DFT results

1. HfTe3 [P21/m], (10-3) face: DFT (LDA) (remark: perhaps lowered by a distortion) surface energy 0.28 J/m²
2. CsNaZn2As2 [P4mm]: PET-OMat-S (machine-learned potential) formation energy -0.40 eV per atom
3. BaNdCuO2(BO3) [P4bm]: r2SCAN+U (remark: Some of its fitted couplings may be false, so none of these values can be relied on) mean spins with what they induce (Cu) 0.80 μB
4. C18H30O24Zn3 [C2]: r2SCAN+rVV10 energy above hull 89 meV/atom, cohesive energy 4.64 eV/atom, density 2.09 g/cm³
5. PdAg8 [I4/mmm]: DFT-r2SCAN unscreened plasma energy of free electrons 7.07 eV, least unscreened plasma energy over polarisations 6.62 eV, plasmonic quality −ε1/ε2 at 633 nm 2.5, sunlight absorbed by an opaque piece 17 %, daylight through a 10 nm film 48 %, width of hyperbolic range 0.00 eV
6. Rb2Sc2F4Br3Cl [I4mm], -4.5% biaxial strain in the (001) plane, other dimensions held: DFT-r2SCAN lowest optical phonon at the zone centre (negative if imaginary) -129.6 cm⁻¹, mean electronic relative permittivity 2.872, long-wavelength refractive index (mean over directions) 1.695, birefringence (extraordinary less ordinary index) 0.162
7. RaEuF5 [C2/c]: DFT-r2SCAN magnetic moment 0.00 μB per atom
8. Ga4SnS7 [Pc]: DFT-r2SCAN electrons per atom (filled shells, Ga 4s) 1.0, band centre from the valence band top (filled shells, Ga 4s) -7.50 eV, electrons per atom (filled shells, Ga 4p) 1.7, electrons per atom (filled shells, Sn 5s) 1.9, band centre from the valence band top (filled shells, Sn 5s) -4.72 eV, electrons per atom (filled shells, Sn 5p) 1.6
9. In2CdF4 [I4/mmm], +1.2% biaxial strain in the (001) plane: rVV10 lowest optical phonon at the zone centre (negative if imaginary) 53.98 cm⁻¹
10. Sr2Ca2Sb2O [I4/mmm]: AMSET without the carriers' screening of phonons (r2SCAN's bands fitted to HSE06's, with spin-orbit coupling) share of polar phonons in the pure crystal's scattering of holes at 600 K 98 %, ratio of the best axis's peak power factor with holes at 600 K by AMSET to the worst axis's at that doping 2.8, peak power factor with holes at 600 K by AMSET along the best axis 7.9 μW/(cm K²), conductivity with 10¹⁹ holes per cm³ at 600 K by AMSET 26 S/cm, mobility with 10¹⁹ holes per cm³ at 600 K by AMSET 16 cm²/(V s)
11. GaSF [P3m1], at 1 GPa: vdW-DF2 electron effective mass 0.27 electron masses
12. wolframite-type ScTaO4, Ta self-interstitial (Ta_i): DFT-HSE06 (remark: further charges may be stable) transition level above valence band (+5/+3) 3.31 eV, transition level below conduction band (+5/+3) 2.51 eV, transition level above valence band (+3/+2) 3.89 eV, transition level below conduction band (+3/+2) 1.94 eV, transition level above valence band (+2/+1) 4.01 eV, transition level below conduction band (+2/+1) 1.81 eV
13. TeSe5 [C2]: r2SCAN+rVV10 electron effective mass 0.20 electron masses
14. La10Sn3Te3 [P-62m]: DFT-r2SCAN mean Bader basin volume (La) 29.2 Å³, mean Bader basin volume (Sn) 41.4 Å³, mean Bader basin volume (Te) 39.1 Å³
15. C2H8N6O2 [Pna21]: r2SCAN+rVV10 electron effective mass 2.70 electron masses
16. BiSeI [P21/m], Te-for-I substitution (TeI), 1 in 8: mBJ (remark: doubtful: the moment doesn't fit the electron count, so bands are partly filled on this k-mesh) computed widest gap near the Fermi level 1.403 eV, computed gap between filled and empty levels 0.000 eV; vs lab value: undoped BiSeI (Pnma): band gap = 1.31 eV (single crystal, optical measurement)
17. KSrLaBr6 [P-31c]: r2SCAN+rVV10 shifted to the HSE06 gap onset of direct absorption at 1 per μm 5.74 eV, computed onset above band gap 0.16 eV, onset of direct absorption at 10 per μm 6.16 eV, direct absorption at 589 nm 0.00 per μm, efficiency of an ideal solar cell 0.5 μm thick by direct absorption 0.0 %
18. MgB12C2 [Imma], B vacancy (VB), site 8h at 0 0.09 0.68: r2SCAN with HSE06 band edges transition level above valence band (0/-1) 1.84 eV, transition level below conduction band (0/-1) 1.10 eV, transition level above valence band (-1/-2) 2.53 eV, transition level below conduction band (-1/-2) 0.41 eV
19. LiHg2BSe4 [I-4]: DFT-r2SCAN lowest optical phonon at the zone centre (negative if imaginary) 27.87 cm⁻¹
20. BaSbSe2F [P-1]: r2SCAN + SOC (remark: The undoped crystal's own electrons and holes change the coefficient by 10 μV/K or more up to 10¹⁸ per cm³ at 900 K, and the second set's often at heavier doping and lower temperature too. Those values hang on the gap, and on giving electrons and holes the same relaxation time. r2SCAN usually makes a gap too narrow. HSE06 gives these bands a gap of 1.77 eV) undoped conductivity over relaxation time (best conducting, 900 K) 0.0076 ×10¹⁸ per Ω m s, undoped conductivity over relaxation time (second, 900 K) 0.0030 ×10¹⁸ per Ω m s
21. KBaUBr6 [P-31c]: r2SCAN+U other spins edge below the valence band top 2.42 eV, other spins edge above the conduction band bottom 0.34 eV
22. Ho4CoCd [F-43m]: DFT-r2SCAN electrons outside the atoms per formula unit 0.05
23. Mg3Ag4In [R-3m]: DFT-r2SCAN mean Bader charge (Mg) 1.56 e, mean Bader charge (Ag) -1.19 e, mean Bader charge (In) 0.06 e
24. Lu3BC3 [Cmcm], holes: r2SCAN + SOC (remark: The undoped crystal's own electrons and holes change the coefficient by 10 μV/K or more up to 10²¹ per cm³ at 300 K, up to 10²¹ at 600 K and up to 10²¹ at 900 K, and the second set's often at heavier doping and lower temperature too. Those values, of which some even have their sign reversed, hang on the overlap, and on giving electrons and holes the same relaxation time. r2SCAN can close a real gap) Seebeck coefficient at 600 K (doping 1e+18 per cm³) -6 μV/K, Seebeck coefficient at 600 K (doping 1e+19 per cm³) -6 μV/K, Seebeck coefficient at 600 K (doping 1e+21 per cm³) 3 μV/K
25. LaBi3Se6 [P21/m], Bi self-interstitial (Bi_i): r2SCAN+rVV10 with HSE06 band edges (remark: further charges may be stable) zero phonon line (hole capture at charge +2) 0.93 eV, relaxation energy (hole capture at charge +2) 0.36 eV, mean phonon energy (hole capture at charge +2) 12 meV, lower bound on the Huang Rhys factor (hole capture at charge +2) 28.7, classical barrier to nonradiative capture (hole capture at charge +2) 0.23 eV, emission peak if radiative (hole capture at charge +2) 0.57 eV
26. a-La2Si2O7, B-for-Si substitution (BSi), mean over sites: DFT-r2SCAN (remark: the same calculation in HSE06 failed its lab check; a learned potential made the glass) transition level above valence band (0/-1) 0.50 eV
27. NaCuMnSe2 [P3m1]: DFT-r2SCAN vibrational free energy (50 K) 24 meV/atom, vibrational free energy (100 K) 19 meV/atom, vibrational free energy (200 K) -5 meV/atom, vibrational free energy (298 K) -41 meV/atom, vibrational free energy (600 K) -193 meV/atom, vibrational free energy (1000 K) -454 meV/atom
28. 4H-SiC with an Al0.5Ta0.5O1.45N0.36 overlayer: r2SCAN with hybrid band edges (remark: a learned potential made the glass) hole barrier 1.619 eV
29. Hf2Ni3AuAl2 [P3m1]: DFT-r2SCAN mean Bader basin volume (Hf) 13.6 Å³, mean Bader basin volume (Ni) 17.9 Å³, mean Bader basin volume (Au) 25.2 Å³, mean Bader basin volume (Al) 7.7 Å³
30. CaNiC2 [Amm2]: DFT-r2SCAN electrons per atom (filled shells, Ni 3d) 8.8, band centre from the Fermi level (filled shells, Ni 3d) -2.10 eV, electrons per atom (filled shells, C 2p) 3.5, band centre from the Fermi level (filled shells, C 2p) -4.95 eV
31. BaGd2S4 [Pnma], at 600 K: r2SCAN+rVV10 cubic forces at classical thermal displacements percent of harmonic 25, four phonon percent of heat carrying phonons scattering 8, tunnelling percent of conductivity 13
32. Ce3BeCrS7 [P63], at 300 K: DFT-r2SCAN median free path (heat carriers) 46 nm, median speed (heat carriers) 2.4 km/s, median lifetime (heat carriers) 18 ps